Computed values

TeSeO₄ in Pmmn was studied in r2SCAN+rVV10 shifted to the HSE06 gap, where its refractive index at long wavelengths equals 2.10, its electronic permittivity equals 4.43, its refractive index at 589 nm equals 2.18, its birefringence at long wavelengths equals 0.315, its birefringence at 589 nm equals 0.363 and its Abbe number equals 20.

PdAu₂Zn₅ intermetallic in C2/m was studied in PBEsol, where its density of states within about 0.4 eV of the Fermi level equals 0.233 states/eV per atom.

Within r²SCAN, BaSrZn₄Bi₄ intermetallic in Pmmn ((2+2) SL) is found to have a calculated band gap of 0.00 eV.

Within r²SCAN, LaAg₂Zn intermetallic in Fm3̄m is found to have a states at the Fermi level per eV per atom of its element (La 5d) of 2.62, a states at the Fermi level per eV per atom of its element (La 4f) of 0.15, a states at the Fermi level per eV per atom of its element (Ag 4d) of 0.097 and a states at the Fermi level per eV per atom of its element (Zn 3d) of 0.007.

Within r²SCAN, Cu₂HfIn intermetallic in P6₃/mmc is found to have an elastic constant (C11) of 219 GPa, an elastic constant (C12) of 109 GPa, an elastic constant (C13) of 81.6 GPa, an elastic constant (C33) of 223 GPa and an elastic constant (C44) of 64.5 GPa.

Within HSE06, CsKCoCl4 in P21/m is found to have a calculated band gap of 4.66 eV.

Within r²SCAN, silver platinum gold oxide (AgPtAuO₄) in Imma is found to have a shear modulus of 19.2 GPa, a Young's modulus of 54.7 GPa, a Poisson ratio of 0.42, a density of 9.82 g/cm³, a hydrostatic bulk modulus of 118 GPa and a universal anisotropy index of 6.3.

Within DD-r2SCANH, MgCu2SiSSe3 in Cm (+1.6% biaxial strain in the (001) plane, other dimensions held) is found to have a calculated band gap of 2.33 eV.

ZnAl2Se4 in I-42m was studied in r²SCAN, where its calculated least direct gap equals 2.69 eV. Measurements on ZnAl2Se4 (I-4) find a band gap of 3.52 eV (at 13 K, by optical spectroscopy, on a single crystal).

Within r2SCAN + SOC, C7H10N2O2 in P-1 is found to have a valence spin splitting of 0.00 meV, a valence spin splitting coefficient α of 0.00 eV Å, a conduction spin splitting of 0.00 meV and a conduction spin splitting coefficient α of 0.00 eV Å.

sodium strontium cobalt oxide (NaSr₃CoO₆) in R3̄c was studied in r2SCAN+U, where its volume equals 13.4 Å³/atom.

thallium copper selenide (TlCu₃Se₂) in C2/m was studied in r2SCAN + SOC (remark: The undoped crystal's own electrons and holes change the coefficient by 10 μV/K or more up to 10¹⁹ per cm³ at 300 K, up to 10²⁰ at 600 K and up to 10²⁰ at 900 K, and the second set's often at heavier doping and lower temperature too. Those values, of which some even have their sign reversed, hang on the gap, and on giving electrons and holes the same relaxation time. r2SCAN usually makes a gap too narrow. HSE06 gives these bands a gap of 0.62 eV), where its undoped carriers of each sign (300 K) equals 9.9e+17 per cm³, its undoped carriers of each sign (600 K) equals 1.7e+19 per cm³ and its undoped carriers of each sign (900 K) equals 6.4e+19 per cm³.

CdMgGe₂As₄ in I4̄ was studied in HSE06, where its calculated band gap equals 1.12 eV.

P21/c HfO2(11-1) on Im-3m Ta(100) was studied in r2SCAN+rVV10 (remark: this method missed its lab check), where its electronic permittivity of the film along the normal equals 4.52.

CsCrP2O2Se5 in P1 was studied in r2SCAN+rVV10 shifted to the HSE06 gap, where its refractive index at long wavelengths equals 2.49, its electronic permittivity equals 6.18, its refractive index at 589 nm equals 3.00, its birefringence at long wavelengths equals 0.559, its birefringence at 589 nm equals 1.151 and its onset of direct absorption at 1 per μm equals 1.95 eV.

Na2AsS2 in C2/m was studied in r²SCAN, where its field gradient Vzz (As) equals 14.4 ×10²¹ V/m², its field gradient's asymmetry (As) equals 0.32, its quadrupole coupling size (As) equals 108 MHz and its highest NQR line (As) equals 54.9 MHz.

Within PBEsol, sodium lithium vanadium selenide (NaLiV₂Se₄) in C2/m is found to have a volume of 17.4 Å³/atom.

Within r2SCAN with HSE06 band edges, a TaNi₂/β-Ga₂O₃(001) stack (remark: this method failed its lab check) is found to have an electron barrier of 0.85 eV and a hole barrier of 3.34 eV.

A phosphorus vacancy (V_P) in In₃AsP₂ in Cc (lattice site 4a (0.38 0.42 0.13), growth environment most favourable for its incorporation) was studied in r2SCAN+rVV10 with HSE06 band edges (remark: further charges may be stable), where its formation energy with Fermi level at valence band top (charge +3) equals 1.43 eV, its formation energy with Fermi level at valence band top (charge +2) equals 1.77 eV, its formation energy with Fermi level at valence band top (charge +1) equals 1.32 eV, its formation energy with Fermi level at valence band top (charge 0) equals 2.10 eV, its formation energy with Fermi level at valence band top (charge -1) equals 2.79 eV and its formation energy with Fermi level at valence band top (charge -2) equals 4.34 eV.

sodium lithium scandium telluride (NaLiSc₂Te₄) in R3m was studied in r2SCAN+rVV10, where its density equals 4.83 g/cm³ and its cohesive energy equals 4.05 eV/atom.

Within r²SCAN, Sr4IrSn in C2/c is found to have an energy above hull of 89 meV/atom, a cohesive energy of 3.35 eV/atom, a density of 5.15 g/cm³ and a formation energy with spin-orbit coupling of -0.406 eV/atom.

Zn₂Mg₃SeTe₄ in R3m was studied in HISS+SOC, where its calculated smallest direct gap equals 1.683 eV.

Within r2SCAN+rVV10, TlBr₂Cl in Pnna is found to have a nearest neighbours (Tl–Cl) of 2.64 Å and a nearest neighbours (Tl–Br) of 2.68 Å.

Within HSE06, yttrium bismuth molybdenum oxide (YBi₃Mo₂O₁₂) in C2/c is found to have a calculated band gap of 3.94 eV.

The (100) surface of YPd2Zn4 in P42/mnm (3.7 Å film) was studied in HSE06, where its work function equals 3.71 eV.

Within r2SCAN+rVV10, bismuth copper telluride (BiCuTe₂) in P2/m is found to have an energy above hull of 77 meV/atom, a cohesive energy of 3.04 eV/atom, a density of 7.45 g/cm³ and a formation energy with spin-orbit coupling of -0.067 eV/atom. In the lab, BiCuTe2 (phase not stated) shows a formation enthalpy of -61.3 kJ/mol (298 K, EMF).

MgHfCuIn intermetallic in P4mm was studied in r²SCAN, where its site moments (Hf) equals 0.13 μB.

Within r²SCAN, sodium scandium vanadium oxide (Na₃Sc₂V₃O₁₂) in Ia3̄d is found to have an energy above hull of 0.0 meV/atom, a cohesive energy of 5.86 eV/atom and a density of 3.37 g/cm³.

Within r2SCAN+rVV10, the WO₃(001) (P4/nmm)/Y₂Ti₂O₇(100) (Fd3̄m) interface is found to have a work of separation of 0.899 J/m², a shortest distance across of 2.02 Å and an interface dipole of 0.773 eV.

Within PBEsol, the (100) surface of HfTlS₂Cl in P2₁/m (film thickness 16.0 Å) is found to have a surface electron affinity of 4.24 eV.

Within PBEsol, potassium silver telluride (KAgTe) in P6̄m2 (remark: doubtful: the gap is so narrow that the bands may be inverted) is found to have a hole mass (harmonic mean over directions) of 0.216 m_e.

Ra2CaTe3 in P-3m1 was studied in r2SCAN+rVV10 shifted to the HSE06 gap, where its calculated onset above band gap equals 0.53 eV, its onset of direct absorption at 10 per μm equals 3.02 eV, its direct absorption at 589 nm equals 0.00 per μm and its efficiency of an ideal solar cell 0.5 μm thick by direct absorption equals 4.8 %.